Calculated properties

hexagonal Y(OH)₃, v(O) / r2SCAN with HSE06 band edges (remark: further charges may be stable) / transition level above valence band (+2/0): 2.87 eV / transition level below conduction band (+2/0): 2.68 eV
SrNb₂O₆ in P2₁/c / DFT (r2SCAN) / percent change of axes for 1 percent of volume (a): 0.47 / percent change of axes for 1 percent of volume (b): 0.28 / percent change of axes for 1 percent of volume (c): 0.26
TaNb₂HfC₄ in P3m1 / WC / calculated band gap: 0.00 eV
Sr₉In₃N₂ in P3̄m1 / DFT (r2SCAN) / electrons outside the atoms per formula unit: 0.43
RaSr₃Sn₄O₁₂ in Amm2 / DFT (r2SCAN) / electrons per atom (filled shells, Sn 5s): 0.6 / band centre from the valence band top (filled shells, Sn 5s): -6.57 eV / electrons per atom (filled shells, Sn 5p): 0.9 / band centre from the valence band top (filled shells, Sn 5p): -3.72 eV / electrons per atom (filled shells, O 2p): 5.2 / band centre from the valence band top (filled shells, O 2p): -1.68 eV
Zr₄NS₅ in C2/m / DFT (r2SCAN) / permittivity at 633 nm (ε1): 3.2 / permittivity at 633 nm (ε2): 19
LaYPd2Ga2 in P-3m1, neutral Y vacancy, Y-rich / DFT (r2SCAN) / formation energy: 3.02 eV
BeFeGe₂O₆ in C2/c / r2SCAN+U / energy above hull: 50 meV/atom / density: 4.52 g/cm³
C22H16N2O8 in P-1 / hybrid DFT (HSE06) / calculated band gap: 3.23 eV
P21 Te2O5(001) on Fm-3m PbS(110) / r2SCAN+rVV10 / work of separation: 0.596 J/m² / shortest distance across: 2.33 Å
Ir₂RhCo₃ in P3m1, (112̄0) surface plane, 6.6 Å thick film / DFT (r2SCAN) / density of states within about 0.2 eV of the Fermi level: 1.024 states/eV per atom / spin polarisation near the Fermi level: -22.30 % / largest spin moment on one atom: 2.149 μB
delafossite CuGaO₂, [11̄00], [0001] shear strain component = +2.25% / evGW0@PBEsol / calculated band gap: 2.32 eV [experiment: unstrained CuGaO2 (R-3m): band gap 2.55 eV (powder, optical absorption)]
SrUO₄(011̄2) covered by PtTe(0001) / r2SCAN+rVV10 (remark: this method failed a lab check: work of separation) / work of separation: 0.49 J/m²
Cu₃Sn(001)/CaBr₂(100) contact / r2SCAN+rVV10 with HSE06 band edges (remark: this method failed a lab check: a barrier's change between two metals on one substrate) / electron barrier: 2.93 eV / hole barrier: 2.96 eV
SrMgCu2 in R3m / optPBE-vdW / volume: 23.9 Å³/atom
ScAg₂Au in Pmmn / DFT (r2SCAN) / formation energy: -0.42 eV/atom
Mg₂Ge(110) with a Cu₃VS₄(110) overlayer / r2SCAN+rVV10 with HSE06 band edges / valence offset (film less substrate): -1.48 eV / conduction offset (film less substrate): 0.101 eV
C₁₅H₁₆FeO₂ in P2₁ / r2SCAN+rVV10 / energy above hull: 181 meV/atom / cohesive energy: 4.95 eV/atom / density: 1.60 g/cm³
NaPd₂PtSi₂ in Imm2 / DFT (r2SCAN) / interband ε2 (0.5 eV): 30 / interband ε2 (0.75 eV): 21 / interband ε2 (1 eV): 27 / interband ε2 (1.25 eV): 37 / interband ε2 (1.5 eV): 27 / interband ε2 (2 eV): 15
Mg₈Ni in I4/mmm / DFT (r2SCAN) / width of hyperbolic range: 0.00 eV / mean interband ε2 from 800 to 2500 nm: 54
Pd3Cu in Pm-3m / DFT-PBEsol / bulk modulus: 196 GPa
film of La₃Sn₇ on GaN(101̄0) / r2SCAN with HSE06 band edges (remark: this method failed its lab check) / electron barrier: 1.04 eV / hole barrier: 2.12 eV
KPb₂NpCl₈ in P2/m / r2SCAN+rVV10 / hole mass (at 4° from [101]): 5.0 m_e / hole mass (along [10−1]): 50 m_e
CsRb₂K₃TeS₂Se₃ in P1 / PET-MAD-S 1.6 (machine-learned potential) / volume: 38.0 Å³/atom